First-principles data

| formula | space group | functional | band gap E<sub>g</sub> neglecting spin-orbit coupling (r2SCAN) [eV] | experiment |
|---|---|---|---|---|
| KLiZnH<sub>4</sub> | P6<sub>3</sub>, No. 173 | r2SCAN | 4.84 | - |
| AlPSe<sub>4</sub> | I222, No. 23 | r2SCAN | 1.59 | - |
| Bi1 Ge1 La1 O5 | Pbca, No. 61 | r2SCAN | 4.06 | - |
| C<sub>20</sub>H<sub>8</sub>S<sub>2</sub> | P2<sub>1</sub>/c, No. 14 | r2SCAN | 2.01 | - |
| InBr | Cmcm, No. 63 | r2SCAN | 1.04 | band gap = 2.13 eV (single crystal, 2 K, wavelength-modulated absorption) |
| C<sub>12</sub>H<sub>23</sub>PSe | P-1, No. 2 | r2SCAN | 4.27 | - |
| GaRhSe<sub>3</sub> | Pnma, No. 62 | r2SCAN | 1.37 | - |
| Ca<sub>3</sub>N<sub>2</sub> | R-3c, No. 167 | r2SCAN | 1.22 | Ca3N2 (α, anti-bixbyite, Ia-3): band gap = 1.55 eV |
| Cs2CaBr4 | I4/mmm | r2SCAN | 5.13 | - |
| OsSbAs | Pmn2<sub>1</sub>, No. 31 | r2SCAN | 0.71 | - |
| Mg<sub>2</sub>NbBO<sub>6</sub> | Pnma, No. 62 | r2SCAN | 4.19 | - |
| Rb<sub>2</sub>MgZn<sub>2</sub>S<sub>4</sub> | C2/m, No. 12 | r2SCAN | 3.24 | - |
| CuAu-ordered GaAs<sub>0.5</sub>P<sub>0.5</sub> | - | r2SCAN | 1.55 | GaAs0.5P0.5 (alloy, F-43m): band gap = 2.05 eV |
| Sb2AsSe2 | C2/m | r2SCAN | 0.12 | - |
| Cs<sub>2</sub>HfI<sub>2</sub>Br<sub>4</sub> | I4/mmm, No. 139 | r2SCAN | 2.94 | - |
| Cs<sub>2</sub>SiAs<sub>2</sub> | Ibam, No. 72 | r2SCAN | 1.43 | - |
| Ba3SrSn2 | Ibam | r2SCAN | 0.23 | - |
| C<sub>19</sub>H<sub>15</sub>OP | P-1, No. 2 | r2SCAN | 2.36 | - |
| C<sub>22</sub>H<sub>30</sub>MgO<sub>10</sub> | P-1, No. 2 | r2SCAN | 3.44 | - |
| arsenopyrite-type FeAsSe | - | r2SCAN | 0.56 | band gap = 0.6 eV (arsenopyrite type, ceramic, thermal gap, from data at 600-900 K, resistivity versus temperature) |
| RbBiTeSe | R3m, No. 160 | r2SCAN | 1.47 | - |
| CdC<sub>5</sub>ONH<sub>5</sub>Cl<sub>2</sub> | C2/c, No. 15 | r2SCAN | 3.77 | - |
| Cu<sub>6</sub>TaNbTe<sub>8</sub> | P-4m2, No. 115 | r2SCAN | 1.12 | - |
| BaPbTeSe | P4/mmm, No. 123 | r2SCAN | 1.25 | - |
| Rb<sub>2</sub>TiSb<sub>2</sub>Se<sub>6</sub> | C2/m, No. 12 | r2SCAN | 0.64 | - |
| C<sub>32</sub>H<sub>16</sub>Cl<sub>2</sub>GeN<sub>8</sub> | P-1, No. 2 | r2SCAN | 1.07 | - |
| BaYAgTe<sub>3</sub> | P2<sub>1</sub>/m, No. 11 | r2SCAN | 0.88 | - |
| Li2PHSe4 | Pmn21 | r2SCAN | 1.67 | - |
| RbAsO<sub>2</sub> | Pbcm, No. 57 | r2SCAN | 4.31 | - |
| TlRhF<sub>6</sub> | C2/m, No. 12 | r2SCAN | 1.18 | - |
| InBF<sub>4</sub> | Pnma, No. 62 | r2SCAN | 4.66 | - |
| K<sub>4</sub>TlBr<sub>5</sub> | I4/m, No. 87 | r2SCAN | 4.14 | - |